Calculated properties

Q: What does r2SCAN+rVV10 give for trigonal AcH2At (P-3m1)?
A: The computed band gap is 2.7 eV.

Q: What does hybrid DFT (HSE06) give for monoclinic AgAuSe2 (P21/c)?
A: The computed band gap is 0.0 eV.

Task: estimate the hybrid DFT (HSE06) result for monoclinic Ag4Sn (C2/m) ((100) in-plane biaxial strain of +3.6%, no out-of-plane cell relaxation).
Answer: computed band gap 0.0 eV

Task: estimate the DFT (r2SCAN) result for tetragonal Ca2Pd5Sn (I4mm).
Answer: computed band gap 0.0 eV

Q: What does hybrid DFT (HSE06) give for pyrite-type MnTe2?
A: The computed band gap is 0.5 eV.

Task: estimate the hybrid DFT (HSE06) result for orthorhombic YCuSnTe3 (Cmcm).
Answer: computed band gap 0.9 eV

Task: estimate the DFT (PBEsol) result for SrGaAlS4 (P4/nbm) (on the lattice of BaGaAlS4).
Answer: computed band gap 2.6 eV

Q: What does DFT (r2SCAN) give for Ga2Al3N5 (Imm2) (+6.75% shear strain between [001] and [100])?
A: The computed band gap is 3.3 eV.
In experiments on Ga2Al3N5 (alloy, P63mc), the band gap is 5.0 eV (film, 10 K, band-edge photoluminescence peak).

Task: estimate the GW (G0W0 from r2SCAN) result for C4H10F4SiS2 (P21/c) (on the lattice of C4H10F4GeS2).
Answer: computed band gap 8.5 eV

Task: estimate the hybrid DFT (HSE06) result for full-Heusler FeCo2Si.
Answer: computed band gap 0.0 eV

Q: What does hybrid DFT (HSE06) give for monoclinic Ge3Se2S (C2/m)?
A: The computed band gap is 0.2 eV.

Q: What does hybrid DFT (HSE06) give for trigonal NaTlOsF6 (P312)?
A: The computed band gap is 2.2 eV.

Q: What does hybrid DFT (HSE06) give for Co2RhS4 (Imma)?
A: The computed band gap is 1.5 eV.

Task: estimate the DFT (r2SCAN) result for trigonal MnSeS (P3m1) (superlattice period 1 + 1).
Answer: computed band gap 0.0 eV

Task: estimate the hybrid DFT (HSE06) result for monoclinic GdMoO4Cl (C2/m).
Answer: computed band gap 3.9 eV

Q: What does hybrid DFT (HSE06) give for triclinic C16H14Cl2N2 (P-1)?
A: The computed band gap is 4.1 eV.